First-principles data

cubic Nd3Tl intermetallic (Pm-3m) | DFT (r2SCAN) | density of states at the Fermi energy: 0.92 per eV per atom
tetragonal CdRb2GeTe4 (I-42m) | TPSSh | calculated min. direct gap: 1.505 eV
orthorhombic ZnNa2SiS2Se2 (Fmm2), +1.2% isotropic strain within the (010) plane | GLLB-SC | calculated min. direct gap: 3.075 eV
orthorhombic Ba2La2Se5 (barium lanthanum selenide) (Cmce) | r2SCAN+rVV10 | energy above the convex hull: 6 meV atom⁻¹ | cohesive energy per atom: 5.32 eV per atom | ρ_calc: 5.79 g/cm3
FeO (C2/c) | r2SCAN+U | ρ_calc: 5.67 g/cm3 | energy relative to competing phases: 93 meV atom⁻¹; vs observed: FeO (cubic, Fm-3m): density 5700 kg/m³ (298 K)
ZnSe2(100) [Pa-3] with a HoAs(100) [Fm-3m] overlayer | r2SCAN+rVV10 (remark: this method failed a lab check: work of separation) | W_sep: 0.677 J m-2
Bi3MnSe6 (R3) | r2SCAN+rVV10 | μ0M: 0.17 T | spin polarization P at the Fermi energy: 96 %
GaSe (Pnnm) | DFT-PBEsol (remark: without LO-TO splitting) | highest Γ-point phonon frequency: 292 cm^-1; vs observed: GaSe (ε, P-6m2): highest zone-centre phonon 308 cm⁻¹ (298 K, A1' mode, Raman)
TiWPt2Al4 (Pmm2), -3% biaxial strain in the (001) plane | rMS-RPBEl | density of states N(E) averaged over approximately EF ± 0.2 eV: 0.506 states/eV per atom
tetragonal Mg3Bi2 intermetallic (P4_2/nmc) | hybrid DFT (HSE06) (remark: without spin-orbit coupling) | calculated bandgap: 0.58 eV; vs observed: Mg3Bi2 (amorphous): optical gap 0.15 eV (film, possibly lowered by composition fluctuations, optical measurements)
rhombohedral Tl2CdRuO6 (thallium cadmium ruthenium oxide) (R3) | DFT (r2SCAN) | electronic density of states N(EF) with SO coupling: 0.09 per eV per atom
CaPd7Bi2 (I4/mmm) | DFT (r2SCAN) | density of states at the Fermi energy: 0.23 per eV per atom
Ag3ScGeO5 (Cc) | DFT (r2SCAN) | heat of formation: -1.57 eV per atom
CuScTi2N4 (P-3m1) | DFT (r2SCAN) | cell volume per atom: 11.0 Å^3/atom
orthorhombic Ba2YInSe5 (barium yttrium indium selenide) (Cmc2_1) | BLYP | cell parameter a: 4.377 Å | b-axis lattice constant: 19.651 Å | unit-cell parameter c: 13.810 Å; vs observed: a = 4.252, b = 18.74, c = 13.271 Å (153 K, diffraction, on the paper's own axes)
monoclinic Ca3Mg7Ag4 intermetallic (C2/m) | DFT (r2SCAN) | optical absorption per unit volume of a small spherical particle in water between 400 and 700 nm: 24 μm²/μm³ | optical absorption per unit volume of a small spherical particle in water between 700 and 1350 nm: 2.0 μm²/μm³
monoclinic GaAl3N4 (gallium aluminum nitride) (Pm), neutral missing Al atom, 1b lattice site, (x, y, z) = (0.5, 0.5, 0.83), Al-rich chemical potential limit | DFT (r2SCAN) | E_form: 9.49 eV
InGaZnO4 (P2/m), Si on Ga's site next to Si on Ga's site, an ordered alloy | hybrid DFT (HSE06) | E_bind for Si(Ga)^+ + Si(Ga)^+ ⇌ (Si(Ga)–Si(Ga))^2+ (positive means attraction): 0.09 eV
orthorhombic In2BiSe4 (indium bismuth selenide) (Imma) | OFR2 (remark: doubtful: it includes the strain energy of another functional's geometry) | heat of formation: -0.47 eV per atom
tetragonal CuInI4 (copper indium iodide) (I-4) | hybrid DFT (HSE06) | calculated bandgap: 2.78 eV
V6MoAl (Amm2) | DFT (r2SCAN) | Al quadrupolar coupling magnitude: 2.42 MHz | highest-frequency Al NQR line: 0.704 MHz
orthorhombic ThNi5Ge2 (thorium nickel germanide) (Immm), non-spin-polarized | DFT (r2SCAN) | heat of formation: -0.41 eV per atom
zircon-type HfSiO4, H–Al defect pair (H(i)–Al(Si)) | DFT (r2SCAN) | (+/0) level relative to the valence band maximum: -0.56 eV | (0/2−) level relative to the valence band maximum: 4.39 eV
Na2CaVO(PO4)2 (Pnma) | r2SCAN+U shifted to the HSE06 gap | long-wavelength limit of the optical refractive index n∞: 1.70 | electronic dielectric constant: 2.90 | RI at 589 nm: 1.72 | long-wavelength birefringence: 0.086 | birefringence at 589 nm: 0.092 | νd: 48
rhombohedral CrMnFe6 intermetallic (R-3m) | DFT (r2SCAN) | optical absorption per unit volume of a small spherical particle in water between 400 and 700 nm: 12 μm²/μm³ | optical absorption per unit volume of a small spherical particle in water between 700 and 1350 nm: 4.0 μm²/μm³
rhombohedral NiGa2SnO6 (nickel gallium tin oxide) (R3), (11-20) face, top layer O, then O, O and NiGa2Sn, from the bulk band edges | r2SCAN+U | surface ionization energy: 7.76 eV
orthorhombic Mg6Rh5Sn intermetallic (Immm) | DFT (r2SCAN) | interband imaginary permittivity ε″ at 3 eV: 8.0 | interband imaginary permittivity ε″ at 5 eV: 5.9
tetragonal Cr5B4 (chromium boride) (P4_2/mmc), (1 1 1) face | DFT (r2SCAN) | surface energy: 2.72 J m-2
tetragonal Be2GeSiN4 (I-4) | DFT (r2SCAN) | principal EFG component Vzz at the Ge site: -1.23 ×10²¹ V/m² | EFG asymmetry parameter η at the Ge site: 0.00 | Ge quadrupolar coupling magnitude: 5.82 MHz | highest-frequency Ge NQR line: 0.969 MHz | principal EFG component Vzz at the Si site: -0.016 ×10²¹ V/m² | EFG asymmetry parameter η at the Si site: 0.00
cubic Na3Pt4Ge4 (sodium platinum germanide) (I-43m) | DFT (r2SCAN) | ρ_calc: 8.50 g/cm3 | energy relative to competing phases: -22 meV atom⁻¹ | cohesive energy per atom: 4.31 eV per atom | electronic density of states at the Fermi level N(EF): 0.26 per eV per atom
monoclinic La3Ga2Al4 intermetallic (C2/m) | DFT (r2SCAN) | calculated bandgap: 0.00 eV
monoclinic Ba4LaPd3O12 (barium lanthanum palladium oxide) (C2/m) | DFT (r2SCAN) | orbital-resolved DOS at EF for Ba 5d (eV⁻¹ per Ba atom): 0.064 | orbital-resolved DOS at EF for La 5d (eV⁻¹ per La atom): 0.030 | orbital-resolved DOS at EF for La 4f (eV⁻¹ per La atom): 0.036 | orbital-resolved DOS at EF for Pd 4d (eV⁻¹ per Pd atom): 0.88 | orbital-resolved DOS at EF for O 2p (eV⁻¹ per O atom): 0.45